Simulation summary

- ordered InP0.4As0.6 (space group Cm), neutral P antisite on the In site (site 2 of 5), 30-atom supercell: r2SCAN meta-GGA (remark: doubtful) calculated largest energy gap near the Fermi level 0.562 eV, calculated HOMO-LUMO energy gap ΔEHL 0.562 eV; vs lab value: InP0.4As0.6 (alloy, F-43m): band gap 0.79 eV (film, 77 K, photoluminescence)
- fergusonite lutetium orthotantalate (space group C2/c), Sc-for-Lu substitution, site fraction 1/4: DD-RSH-CAM calculated largest energy gap near the Fermi level 6.634 eV, calculated HOMO-LUMO energy gap ΔEHL 6.634 eV
- MgCd4Zn3S8 (space group P3m1): DD-r2SCANH calculated largest energy gap near the Fermi level 2.784 eV, calculated HOMO-LUMO energy gap ΔEHL 2.784 eV
- β-beryllium monoxide, Pt-for-Be substitution, Pt doping level: 6.25%: GGA-PBEsol calculated largest energy gap near the Fermi level 2.148 eV, calculated HOMO-LUMO energy gap ΔEHL 0.382 eV; vs lab value: undoped BeO (wurtzite, P63mc): band gap 10.6 eV
- BaLaAgS3 (space group C2/m), neutral Ag vacancy defect, 36-atom supercell: HSE06 hybrid DFT (remark: doubtful: the k-mesh, or the interpolation on it, may be too coarse) calculated largest energy gap near the Fermi level 1.972 eV
- Cd4HgSe2Te3 (space group Cm): CAM-B3LYP calculated largest energy gap near the Fermi level 3.006 eV, calculated HOMO-LUMO energy gap ΔEHL 3.006 eV
- ScAs3S6 (space group P21/m): DD-r2SCANH calculated largest energy gap near the Fermi level 1.262 eV, calculated HOMO-LUMO energy gap ΔEHL 1.262 eV
- In4Ga4P3As5 (space group Pm), neutral Ga vacancy defect (site 3 of 4), 32-atom supercell: r2SCAN meta-GGA calculated largest energy gap near the Fermi level 0.703 eV, calculated HOMO-LUMO energy gap ΔEHL 0.000 eV
- PbCd7S8 (space group Amm2): DD-RSH-CAM calculated largest energy gap near the Fermi level 1.760 eV, calculated HOMO-LUMO energy gap ΔEHL 1.760 eV
- LiLuC2O6 (space group R-3): DD-RSH-CAM calculated largest energy gap near the Fermi level 9.466 eV, calculated HOMO-LUMO energy gap ΔEHL 9.466 eV
- MgCdZn2Te4 (space group Pm): r2SCAN+D3(BJ)-ATM calculated largest energy gap near the Fermi level 1.595 eV, calculated HOMO-LUMO energy gap ΔEHL 1.595 eV
- InGa3P2Sb2 (space group P-4m2), neutral P antisite on the Sb site, 32-atom supercell: N12-SX calculated largest energy gap near the Fermi level 0.851 eV, calculated HOMO-LUMO energy gap ΔEHL 0.851 eV
- NaBiHf2O6 (space group R3), neutral H interstitial defect, 40-atom supercell: HISS calculated largest energy gap near the Fermi level 2.551 eV, calculated HOMO-LUMO energy gap ΔEHL 1.622 eV, M_tot per cell 1 μB, maximum atom-resolved spin moment 0.237 μB
- ZnMnSiO5 (space group P-1), neutral Mn-on-Zn antisite, 32-atom cell: DD-r2SCANH (remark: not the ground state) calculated largest energy gap near the Fermi level 2.263 eV, calculated HOMO-LUMO energy gap ΔEHL 2.263 eV, M_tot per cell 17 μB, maximum atom-resolved spin moment 4.260 μB
- Sc2InAlN4 (space group P4/mmm), neutral In vacancy defect, 32-atom supercell: r2SCAN+rVV10 (remark: doubtful: the moment doesn't fit the electron count, so bands are partly filled on this k-mesh) calculated largest energy gap near the Fermi level 0.820 eV, calculated HOMO-LUMO energy gap ΔEHL 0.000 eV
- Al2Te3 (dialuminum tritelluride) (space group I41md), Si-for-Al substitution, site fraction 1/12: HSE06 hybrid DFT (remark: doubtful: a hybrid seldom loses a moment, so this one has probably kept a false state from its start) calculated largest energy gap near the Fermi level 1.217 eV, calculated HOMO-LUMO energy gap ΔEHL 0.000 eV, M_tot per cell 0.000 μB, maximum atom-resolved spin moment 0.000 μB; vs lab value: undoped Al2Te3 (phase not stated): band gap 2.4 eV
- In2Te5 (space group C2/m): rVV10 calculated largest energy gap near the Fermi level 0.476 eV, calculated HOMO-LUMO energy gap ΔEHL 0.476 eV
- scheelite-type yttrium vanadate, Lu-for-Y substitution, site fraction 1/8: HSE06 hybrid DFT calculated largest energy gap near the Fermi level 4.335 eV, calculated HOMO-LUMO energy gap ΔEHL 4.335 eV; vs lab value: undoped YVO4 (I41/amd): optical gap 4.0 eV (approximate absorption edge)
- Ag2AlAsS4 (space group P1), P-for-As substitution, site fraction 1/4: PBE0-1/3 (remark: doubtful: the cells may differ in a second way, such as a distortion that only some of them made, so their differences needn't come from the stated change) calculated largest energy gap near the Fermi level 3.357 eV, calculated HOMO-LUMO energy gap ΔEHL 3.357 eV
- Cu2ZnSnS3Se (space group P1): GAM calculated largest energy gap near the Fermi level 0.490 eV, calculated HOMO-LUMO energy gap ΔEHL 0.490 eV
- chalcopyrite ZnGeP2 (space group I-42d): GW (G0W0 from r2SCAN) calculated largest energy gap near the Fermi level 1.653 eV, calculated HOMO-LUMO energy gap ΔEHL 1.653 eV; vs lab value: band gap 2.0 eV (single crystal, absorption edge and electroreflectance)
- ZrSSe (space group P2/m), neutral S antisite on the Se site, 24-atom supercell: MS-PBEl calculated largest energy gap near the Fermi level 0.753 eV, calculated HOMO-LUMO energy gap ΔEHL 0.753 eV; vs lab value: undoped ZrSSe (alloy, P-3m1): band gap 1.32 eV (optical absorption)
- Mg2CdZnS4 (space group P3m1), neutral S vacancy defect (site 4 of 8), 48-atom supercell: DD-r2SCANH calculated largest energy gap near the Fermi level 3.044 eV, calculated HOMO-LUMO energy gap ΔEHL 3.044 eV
- BaSrBiSbO6 (space group R3), neutral native Sb interstitial, 30-atom supercell: HSE06 hybrid DFT calculated largest energy gap near the Fermi level 1.118 eV, calculated HOMO-LUMO energy gap ΔEHL 0.000 eV